Simulation summary

1. WV (Cmmm): DFT-r2SCAN elastic constant C44 109 GPa, elastic constant C55 80.7 GPa, elastic constant C66 50.2 GPa
2. Yb3Ge5 (P-62m): DFT-r2SCAN interband part of Im ε(ω) at a photon energy of 3 eV 14, interband part of Im ε(ω) at a photon energy of 5 eV 7.8
3. Al2Fe9Si (P-3m1): PET-OMat-S (machine-learned potential) cell volume per atom 11.9 Å³ per atom
4. Ag5W3V10Ti2 (P4/mmm): DFT-PBEsol K0 166 GPa
5. RuAl(110) on TiSi-ended Ti5Si3(10−11) (Mn5Si3 structure): r2SCAN+rVV10 (remark: this method failed its lab check) work of separation (WoS) 3.88 J m⁻², effective work of adhesion min(W_sep, 2γ_metal) 3.88 J m⁻², wetting angle 64 degrees
6. PbCaSr (Pnma), temp. 600 K: DFT-r2SCAN median phonon mean free path for heat conduction 11 nm, median group speed of heat-conducting phonon modes 1.7 km/s, median lifetime of heat-carrying phonons 6.5 ps
7. Na2TaBiO6 (R3): DFT-r2SCAN calculated electronic band gap 1.78 eV
8. SnO2(101) grown on Sb2Te3(0001): r2SCAN+rVV10 work of interfacial separation 0.46 J m⁻², minimum interfacial distance 2.81 Å, interfacial dipole 1.03 eV
9. CsUS3 (P63/mmc): r2SCAN+rVV10 magnitude of the S quadrupole coupling constant 0.406 MHz, highest ν_NQR(S) 0.203 MHz
10. C7H7CuINO2 (P21/c): r2SCAN+rVV10 n-type DOS effective mass 3.8 m_0, effective conduction band density of states (300 K) 1.9e+20 cm^-3, energy offset of the second conduction band from the first 0.00 eV, effective hole mass 4.3 m_0, hole density-of-states effective mass 4.7 m_0, valence-band effective DOS at 300 K 2.6e+20 cm^-3
11. MoTlRb2Br6 (Pmmn): r2SCAN+U+rVV10 absolute local spin moment on Mo including SOC 2.31 μ_B
12. Ti2Se (1 1 0) surface (C2/m), t_film = 9.8 Å: HISS work function Φ 3.40 eV
13. beta-CuPd: LAK cell volume per atom 14.3 Å³ per atom; vs experimental value: volume = 13.34 Å³/atom (diffraction)
14. GaCuRhHf (F-43m): DFT-r2SCAN Ga 4s PDOS per atom integrated over occupied states 1.1, normalized first moment of the occupied Ga 4s projected density of states about EF -7.36 eV, Ga 4p PDOS per atom integrated over occupied states 2.6, normalized first moment of the occupied Ga 4p projected density of states about EF -3.43 eV
15. As2Te2Se (Immm): MACE-MPA-0 (machine-learned potential) lowest Γ-point phonon frequency excluding acoustic modes (imaginary reported as negative) -87.90 1/cm
16. SrAgAs (P-62m): DFT-r2SCAN strontium electric field gradient (Vzz) 3.13 ×10²¹ V/m², (Vxx − Vyy)/Vzz at the Sr site 0.45, magnitude of the Sr quadrupole coupling constant 23.1 MHz, highest ν_NQR(Sr) 3.78 MHz, silver electric field gradient (Vzz) 2.58 ×10²¹ V/m², (Vxx − Vyy)/Vzz at the Ag site 0.48